Crystal & Symmetry & System & Method & Remark & Result & experiment \\
\hline
V6Ga5 & P6_3/mmc, no. 194 & - & r²SCAN & - & plasma frequency 1.72 eV; rms Fermi velocity 1.80 ×10⁵ m/s; resistivity times mean free path 31.7 ×10⁻¹⁶ Ω m²; lowest plasma frequency 1.65 eV; highest plasma frequency 1.85 eV; resistivity times mean free path along best axis 28.2 ×10⁻¹⁶ Ω m² & - \\
Tl3AsPo3 & R3m, no. 160 & - & r2SCAN+rVV10 & - & reflectance (450 nm) 49 %; reflectance (550 nm) 47 %; reflectance (633 nm) 46 %; reflectance (650 nm) 45 % & - \\
CaV4S8 & Cm & - & r²SCAN & - & other spins edge below the valence band top 0.45 eV; other spins edge above the conduction band bottom 0.53 eV & - \\
ordered ZnSiAs1.5P0.5 & C2, no. 5 & arsenic vacancy, Wyckoff 4c, x = 0.25, y = 0.76, z = 0.26 & r2SCAN with HSE06 band edges & - & transition level above valence band (+1/0) 0.65 eV; transition level below conduction band (+1/0) 1.14 eV; transition level above valence band (0/-1) 0.77 eV; transition level below conduction band (0/-1) 1.02 eV; transition level above valence band (-1/-2) 1.44 eV; transition level below conduction band (-1/-2) 0.35 eV & - \\
AuZn3 & P6_3/mmc, no. 194 & in the PdZn3 lattice & r2SCAN+SOC & - & density of states within about 0.2 eV of the Fermi level 0.214 states/eV per atom & - \\
Ruddlesden-Popper Sr3Fe2O7 & - & - & r²SCAN & the magnetic order is undecided & net moment 0.00 μB/atom & - \\
Li2EuSiO4 & P3_121, no. 152 & - & r²SCAN & - & other spins edge below the valence band top 4.78 eV; other spins edge above the conduction band bottom 0.41 eV & - \\
Ti3MoSn2 & Cmmm, no. 65 & - & r²SCAN & - & volume 17.8 Å³/atom & - \\
HgTi2I6 & C2/m, no. 12 & - & r2SCAN+U+rVV10 & - & effective density of valence states at 300 K 7.4e+18 per cm³; distance to the next valence band of its spin 0.53 eV; distance to the valence top of the other spin 0.02 eV & - \\
BaSr2GaO & P4/mmm, no. 123 & - & r2SCAN+rVV10 & - & log moment slope with log volume 1.60; hydrostatic bulk modulus 40.6 GPa & - \\
Sc3ZrRh & C2/m & - & r²SCAN & - & field gradient Vzz (Zr) -4.45 ×10²¹ V/m²; field gradient's asymmetry (Zr) 0.61; quadrupole coupling size (Zr) 18.9 MHz; highest NQR line (Zr) 5.35 MHz; field gradient Vzz (Rh) -4.38 ×10²¹ V/m²; field gradient's asymmetry (Rh) 0.02 & - \\
LiBiSi2O6 & R3, no. 146 & - & Hartree-Fock & - & volume 9.1 Å³/atom & - \\
B82 Ni2In & - & - & r²SCAN & has imaginary modes; without LO-TO splitting & top optical phonon 252 cm-1 & - \\
K2BaO2 & P-3m1 & - & HSE06 & - & calculated least direct gap 4.17 eV; calculated band gap with spin-orbit coupling 3.76 eV & - \\
(110)-oriented AgBi2TaO4(TeO3)2 surface & P-1, no. 2 & slab: large & the study of adsorption in HSE06+D4 (starting from r2SCAN's structures) & - & adsorption energy of CO by HSE06+D4 -0.50 eV & - \\
Ta2NbVO10 & Amm2 & neutral O vacancy (site 2 of 6), 28-atom cell & OFR2 & - & calculated gap between filled and empty levels 0.627 eV & - \\
Y6Pd5Au & Immm & - & r²SCAN & - & bulk modulus 97 GPa & - \\
YVB4 & Pbam, no. 55 & - & r²SCAN & - & absorption of a small sphere in water (400 to 700 nm) 14 μm²/μm³; absorption of a small sphere in water (700 to 1350 nm) 5.1 μm²/μm³ & - \\
cubic BaFeO3 & - & +1.2% uniaxial deformation along [111] & PBEsol & - & net moment 0.70 μB/atom & unstrained BaFeO3 (cubic perovskite, Pm-3m): saturation moment per atom = 0.7 μB (powder, in a saturating field, magnetisation) \\
Hf5Ru4Al & P4/mmm, no. 123 & - & r²SCAN & - & field gradient Vzz (Al) -0.14 ×10²¹ V/m²; field gradient's asymmetry (Al) 0.00; quadrupole coupling size (Al) 0.501 MHz; highest NQR line (Al) 0.150 MHz & - \\
(100)-oriented EuPt2 surface & Fd-3m, no. 227 & terminated by a half layer of Pt over Eu & r²SCAN & - & moment within spheres of topmost atoms (Eu) 6.86 μB & - \\
NaAcPo2 & R-3m, no. 166 & - & PBEsol & - & bulk modulus 24 GPa & - \\
antiperovskite Ca3SnO & Pm-3m & +2.25% biaxial strain in the (110) plane & PBEsol & - & volume 22.6 Å³/atom & unstrained Ca3SnO (Pm-3m): volume = 22.59 Å³/atom (diffraction) \\
Hf2NbBi & P4/mmm, no. 123 & - & r²SCAN & - & field gradient Vzz (Hf) -7.01 ×10²¹ V/m²; field gradient's asymmetry (Hf) 0.00; quadrupole coupling size (Hf) 572 MHz; highest NQR line (Hf) 122 MHz; field gradient Vzz (Nb) 14.1 ×10²¹ V/m²; field gradient's asymmetry (Nb) 0.00 & - \\